When Mo₂WSe₂Te₄ (No. 156) (under biaxial strain of -1% in the (0001) plane) is calculated with HISS, the computed smallest direct gap is 0.987 eV. When a 2D sheet of AsNbO₄ (No. 2) (2L) is calculated with HISS+SOC, the computed smallest direct gap is 4.923 eV and the hole mass (harmonic mean over directions) is 2.189 m_e. We ran PBEsol0 on InBNP (P3m1) (at 7.5 GPa) and found that its computed smallest direct gap is 1.536 eV. When ordered SnS₁.₅Se₀.₅ (No. 12) (under biaxial strain of +1% in the (001) plane) is calculated with HSE06+D3(BJ), the computed smallest direct gap is 1.647 eV. We ran WC on ordered Pb₂MgS₁.₅Se₁.₅ (No. 12) and found that its computed smallest direct gap is 0.584 eV. When Mg2ZnSSe2 (Cmc21) is calculated with HSE06 hybrid DFT, the computed smallest direct gap is 3.552 eV. We ran WC on calcium tin telluride (CaSn₂Te₃) (No. 71) and found that its computed smallest direct gap is 0.727 eV. When RhPSe (No. 198) is calculated with HSE06 hybrid DFT, the computed smallest direct gap is 2.136 eV. When Ta₂N₂SO (No. 2) is calculated with WC, the computed smallest direct gap is 0.561 eV. We ran r2SCAN0 on ordered PbS₀.₇₅Se₀.₂₅ (No. 123) (constrained to the Ca₄S₃Se lattice) and found that its computed smallest direct gap is 0.886 eV. As measured, unstrained AgGaTe2 (chalcopyrite, I-42d) has a band gap of 1.32 eV (298 K, direct). We ran DD-r2SCANH on AgGaTe2 (I-42d) (+1.5% biaxial strain in the (110) plane) and found that its computed smallest direct gap is 1.198 eV. When dolomite MgCaC₂O₆ (No. 148) (uniaxially strained by +1.5% along [0001], zero transverse strain) is calculated with HSE06 hybrid DFT, the computed smallest direct gap is 7.610 eV. When ordered Ga₀.₅Al₀.₅As (No. 115) ([100]–[001] shear strain: +5.4%) is calculated with HSE03, the computed smallest direct gap is 1.555 eV. We ran evGW@r2SCAN on PbMgC₄N₄S₄ (No. 82) and found that its computed smallest direct gap is 4.380 eV. We ran PBEsol+U on magnesium cadmium zinc oxide (MgCdZnO₃) (No. 156) (biaxially strained by -1.5% in the (0001) plane, cell otherwise fixed) and found that its computed smallest direct gap is 0.556 eV. We ran HSE06 hybrid DFT on zirconium platinum nickel germanide (Zr₂PtNiGe₂) (No. 115) and found that its computed smallest direct gap is 1.009 eV. We ran GW (G0W0 from r2SCAN) on Mg₃Ba₂Sb₂O₂ (No. 139) and found that its computed smallest direct gap is 1.954 eV. We ran HSE06 hybrid DFT on silver copper aluminum oxide (AgCuAl₂O₄) (No. 187) and found that its computed smallest direct gap is 3.579 eV. We ran M05-2X on Sb₂Te₃ (No. 164) (uniaxially strained by +1% along [11̄00]) and found that its computed smallest direct gap is 2.561 eV. We ran HSE06+D3 on C₆H₄F₈N₂O₆ (No. 2) (under biaxial strain of +1.6% in the (100) plane) and found that its computed smallest direct gap is 6.411 eV, its energy relative to the unstrained cell is -0.280 meV/atom and its mean in-plane stress, positive in tension is 0.384 GPa. We ran HSE06 hybrid DFT on ordered NbCoSi₀.₅Ge₀.₅ (No. 115) (uniaxially strained by +2.4% along [001]) and found that its computed smallest direct gap is 1.878 eV, its hole mass (harmonic mean over directions) is 0.575 m_e, its energy relative to the unstrained cell is 7.440 meV/atom and its uniaxial stress, positive in tension is 6.792 GPa. When ClBr (No. 14) is calculated with B3LYP, the computed smallest direct gap is 2.997 eV. We ran vdW-DF-cx on cadmium vanadium oxide (CdV₂O₆) (No. 162) and found that its computed smallest direct gap is 1.615 eV. Measurements on BiNbO4 (P-1) find an optical gap of 3.36 eV (at an unstated temperature, by diffuse reflectance, on a polycrystal). When bismuth niobium oxide (BiNbO₄) (No. 36) (uniaxially strained by +0.75% along [010]) is calculated with HISS, the computed smallest direct gap is 4.525 eV, the energy relative to the unstrained cell is 0.271 meV/atom and the uniaxial stress, positive in tension is 0.902 GPa.